First-principles data

Compound  Symmetry  Case  Functional  Remark  Result  expt.
ordered AlAs$_{0.5}$P$_{0.5}$  P-4m2, tetragonal  V$_\text{As}$ defect  hybrid DFT (HSE06)  further charges may be stable  transition level above valence band (+3/+1) 0.31 eV; transition level below conduction band (+3/+1) 1.60 eV; transition level above valence band (+1/-1) 1.33 eV; transition level below conduction band (+1/-1) 0.58 eV  -
C$_7$Nb$_{10}$  C2/m, monoclinic  -  DFT (r2SCAN)  -  plasma energy in r2SCAN 2.33 eV; resistivity at 300 K of a square wire 8 nm wide in r2SCAN 86.6 μΩ cm; phonon-limited resistivity at 77 K by Ziman's formula in r2SCAN 8.65 μΩ cm; Drude lifetime of the electrons at 300 K in r2SCAN 12.6 fs; rise of the phonon-limited resistivity with temperature at 300 K in r2SCAN 0.409 % per K; ratio of the highest to the lowest resistivity by direction in r2SCAN 1.38  -
LuMo$_2$O$_8$Rb  P-3m1, trigonal  -  DFT (r2SCAN)  -  electron density of states mass 2.9 m_e; effective density of conduction states at 300 K 1.2e+20 per cm³; distance to the next conduction band 0.00 eV; hole mass 9.4 m_e; hole density of states mass 17 m_e; effective density of valence states at 300 K 1.7e+21 per cm³  -
2H-MoSe2  P63/mmc  -  r²SCAN+rVV10  -  mean Bader basin volume (Mo) 13.8 Å³; mean Bader basin volume (Se) 24.1 Å³  -
CaF$_4$Ni  C2/c, monoclinic  -  r²SCAN+U  -  energy above hull 48 meV/atom; density 3.90 g/cm³  -
lakargiite (calcium zirconium oxide)  -  -  revTPSS  -  elastic constant C33 253 GPa; elastic constant C44 80.4 GPa; elastic constant C66 92.2 GPa  -
Cd$_5$S$_3$Se$_3$Zn  P3m1, trigonal  biaxially strained by -1.5% in the (10-10) plane  HSE06@PBE  -  computed band gap 1.52 eV  -
tripotassium arsenide  P6$_3$/mmc, hexagonal  -  GW (G0W0 from r²SCAN)  -  computed band gap 0.99 eV  -
alpha-zirconium diantimonide (010) surface  -  terminated by half a plane of Sb, with Sb and Zr beneath and, on the other side, terminated by half a plane of Sb, with Sb and Sb beneath  DFT (r2SCAN)  -  mean surface energy 0.94 J/m²; mean tensile surface stress averaged over directions 1.3 N/m  -
Ag2CdSiO4  I-4  -  hybrid DFT (HSE06)  -  computed least direct gap 2.22 eV; computed band gap with spin-orbit coupling 1.23 eV  -
AgBaSrZn  F-43m, cubic  -  DFT (r2SCAN)  -  interband ε2 (0.5 eV) 78; interband ε2 (0.75 eV) 31; interband ε2 (1 eV) 13; interband ε2 (1.25 eV) 8.9; interband ε2 (1.5 eV) 7.8; interband ε2 (2 eV) 6.6  -
AgCl$_8$H$_2$Ru  P-1, triclinic  -  r²SCAN+rVV10  -  field gradient Vzz (Ag) 4.37 ×10²¹ V/m²; field gradient's asymmetry (Ag) 0.51; field gradient Vzz (Ru) 3.48 ×10²¹ V/m²; field gradient's asymmetry (Ru) 0.42; quadrupole coupling size (Ru) 38.7 MHz; highest NQR line (Ru) 11.2 MHz  -
amorphous Al$_{28.57}$Mg$_{14.29}$O$_{57.14}$  -  Nb$_\text{Al}$ defect, averaged over sites  hybrid DFT (HSE06)  this method missed its lab check; a learned potential made the glass; often inside a band  vertical level above valence band (charge +1 to 0) 5.47 eV; vertical level below conduction band (charge +1 to 0) -0.26 eV  -
NbAl3 on β-Ga2O3(001)  -  -  r²SCAN with HSE06 band edges  this method failed its lab check  electron barrier -0.14 eV; hole barrier 4.32 eV  -
GeSc$_2$Te  R-3m, rhombohedral  -  DFT (r2SCAN)  -  computed band gap 0.00 eV  -
La$_2$Rh$_2$Sn$_3$  C2/m, monoclinic  -  DFT (r2SCAN)  -  elastic constant (C44) 47.1 GPa; elastic constant (C55) 34.2 GPa; elastic constant (C66) 28.2 GPa; elastic constant (C15) 8.4 GPa; elastic constant (C25) -11.5 GPa; elastic constant (C35) 12.9 GPa  -
Na2IrO3  C2/m  -  DFT (r2SCAN)  -  log moment slope with log volume 0.08; hydrostatic bulk modulus 105 GPa  bulk modulus = 89.9 GPa (single crystal, high-pressure single-crystal X-ray diffraction)
D03 TaW$_3$  -  -  DFT (r2SCAN)  -  surface energy of the lowest termination of the easiest face 3.24 J/m²; work function of the lowest termination of the easiest face 4.84 eV  -
calcium disulphide  C2/c, monoclinic  -  DFT (PBEsol)  -  formation energy -1.41 eV/atom  -
Rb₂KH₃  Immm, no. 71  -  r²SCAN+rVV10  -  electrons per atom (filled shells, Rb 4p) 6.0; band centre from the valence band top (filled shells, Rb 4p) -10.40 eV; electrons per atom (filled shells, K 3p) 6.0; band centre from the valence band top (filled shells, K 3p) -13.10 eV; electrons per atom (filled shells, H 1s) 1.6; band centre from the valence band top (filled shells, H 1s) -0.45 eV  -
CoPd3Si8  Pm-3m  -  DFT (PBEsol)  -  lowest optical phonon at the zone centre (negative if imaginary) 103.0 cm⁻¹  -
S$_{12}$Ti$_6$V  C2/m, monoclinic  -  DFT (r2SCAN)  -  field gradient Vzz (V) -0.36 ×10²¹ V/m²; field gradient's asymmetry (V) 0.39; quadrupole coupling size (V) 0.452 MHz; highest NQR line (V) 0.095 MHz  -
HfN$_3$NbV  P312, trigonal  -  HISS  -  computed band gap 0.00 eV  -
CaNi2Ge2  I4/mmm  -  DFT (r2SCAN)  -  bulk modulus 97 GPa  -